First-principles data

crystal, symmetry, system, functional, remark, theoretical bandgap [eV], experiment
hexagonal KCe2N3, No. 194, -, HSE06, -, 2.47, -
rhombohedral Cu6Cd3Sb4S12, No. 146, -, HSE06, -, 1.57, -
orthorhombic plumbous oxide, No. 63, -, HSE06, -, 2.12, "PbO (litharge (α, tetragonal), P4/nmm): band gap = 1.9 eV"
orthorhombic Mg6AlSn, No. 38, -, HSE06, -, 0.00, -
orthorhombic Pb3GeO8, No. 71, -, HSE06, -, 0.38, -
tetragonal Cs2YbCl4, No. 139, -0.75% biaxial strain parallel to (001), r2SCAN, -, 0.77, -
HoN, Fm-3m, -, HSE06, 4f levels left out, 0.89, "HoN (Fm-3m): smallest direct gap = 1.48 eV (film, optical spectroscopy)"
Nb2Se5, P21/m, -, r²SCAN+rVV10, -, 0.00, -
RbAuI3, C2/m, -, r²SCAN0, -, 2.30, "band gap = 1.11 eV (distorted double perovskite, monoclinic, powder absorption spectroscopy)"
rhombohedral Mn2AsTe2, No. 166, -, HSE06, -, 0.00, -
monoclinic AcAg2O4, No. 15, -, HSE06, -, 1.55, -
rhombohedral MgHg2Zn2Se5, No. 160, -, HSE06, -, 0.88, -
trigonal Hf3Se2Te4, No. 164, -, HSE06+D3(BJ), -, 0.00, -
monoclinic Rb2VSeS2, No. 12, -, HSE06, -, 1.98, -
trigonal CuScTe2, No. 156, -, HSE06, -, 0.83, -
hexagonal AgRhSe2, No. 194, -, r2SCAN, -, 0.41, -
tetragonal BaSnN2, No. 122, -, HSE06, -, 2.51, -
rhombohedral SrZrN2, No. 166, -, GW (G0W0@r²SCAN), -, 1.16, -
monoclinic La2InGaO6, No. 14, -, r2SCAN, -, 3.99, -
Na10Co4O9, P-1, -, HSE06, -, 3.12, -
cubic Ni3Pb, No. 221, cell parameters taken from Pd3Pb, HSEsol, -, 0.00, -
orthorhombic Hf6NiIr5, No. 71, -, r2SCAN, -, 0.00, -
orthorhombic GeClBr, No. 31, -, HSE06, -, 2.84, -
Bi1.467Sb0.533Te3, R-3m, random alloy, HSE06, -, 0.71, -